First-principles data

| Crystal | Space group | System | expt. | Functional | Remark | Result |
|---|---|---|---|---|---|---|
| SnC₂O₄ (tin(II) oxalate) | C2/c, #15 | conduction electrons | - | r²SCAN with spin–orbit coupling | The electrons are so heavy that they may hop rather than move in bands, which the calculation assumes | thermoelectric power (TEP) at room temperature with doping of 1e+18 per cubic centimetre -740 uV/K; thermoelectric power (TEP) at room temperature with doping of 1e+19 per cubic centimetre -542 uV/K; thermoelectric power (TEP) at room temperature with doping of 1e+20 per cubic centimetre -345 uV/K; thermoelectric power (TEP) at room temperature with doping of 1e+21 per cubic centimetre -154 uV/K |
| BaTaF7 | Pa-3 | interstitial F | - | HSE06 | - | (0/+1) charge transition level above the VBM 1.67 eV; (0/+1) charge transition level below the CBM 6.39 eV; (-1/0) charge transition level above the VBM 2.29 eV; (-1/0) charge transition level below the CBM 5.78 eV |
| Sc2Ni2BiSb | R3m | - | - | r²SCAN | - | theoretical maximum bandgap in the neighbourhood of the Fermi energy 0.276 eV; theoretical gap between the highest occupied and lowest unoccupied levels 0.276 eV |
| SrZnAsH | P3m1, #156 | - | - | r²SCAN shifted to the HSE06 gap | - | long-wavelength refractive index 2.87; clamped-ion dielectric permittivity ε(∞) 8.23; refractive index at 589 nm 3.27; Δn(λ → ∞) 0.281; birefringence at 589 nm 0.439; lowest photon energy with direct absorption coefficient α_dir ≥ 1 μm⁻¹ 2.32 eV |
| Ti₁₀Al₃Sb₃ | P6̄2m, #189 | - | - | r²SCAN | - | V_zz(Al) 2.25 ×10²¹ V/m²; EFG asymmetry (Al) 0.81; abs(C_Q) for Al 7.98 MHz; maximum aluminum nuclear quadrupole resonance (NQR) frequency 2.18 MHz; V_zz(Sb) -11.4 ×10²¹ V/m²; EFG asymmetry (Sb) 0.90 |
| TaBr₄Cl | P1̄, #2 | - | - | r²SCAN | - | ρ 4.52 g/cm^3; E_hull (compound itself excluded from the hull) 3 meV atom⁻¹; E_coh 3.59 eV per atom |
| Ca₂ScTaO₆ | R3, #146 | - | - | r²SCAN | - | mean atomic volume 12.4 Å³/atom |
| Gd₂VO₄(AsO₄) | I4̄m2, #119 | - | - | r²SCAN | - | gadolinium 5d occupation number per atom 1.1; VBM-referenced center of mass of the occupied Gd 5d partial DOS -2.51 eV; gadolinium 4f occupation number per atom 7.1; VBM-referenced center of mass of the occupied Gd 4f partial DOS -1.86 eV; vanadium 3d occupation number per atom 2.9; VBM-referenced center of mass of the occupied V 3d partial DOS -2.93 eV |
| BaIn2Sn | P21/m | - | - | r²SCAN | - | tin 5s occupation number per atom 1.4; occupied Sn 5s band centre relative to E_F -7.62 eV; tin 5p occupation number per atom 3.0; occupied Sn 5p band centre relative to E_F -2.89 eV |
| Co₆SiGe₂ | P6̄2m, #189 | - | - | LDA (VWN) | - | DOS within ~0.2 eV of E_F 1.410 states/eV per atom; spin polarization around the Fermi energy -49.05 %; maximum local spin moment 0.755 μB |
| Tl2SeO4 | Pnma | - | - | r²SCAN | - | theoretical direct band gap deformation potential ∂E_g,dir/∂ln V 2.37 eV; K 23.5 GPa |
| B20 cobalt monosilicide | - | - | C11 345.3 GPa (single crystal, 300 K), C12 131.3 GPa (single crystal, 300 K) | optB88-vdW | - | orientation-averaged shear modulus G 107 GPa; orientation-averaged Young's modulus 274 GPa; effective isotropic Poisson ratio 0.281; elastic constant C11 340 GPa; elastic constant C12 143 GPa; elastic constant C13 143 GPa |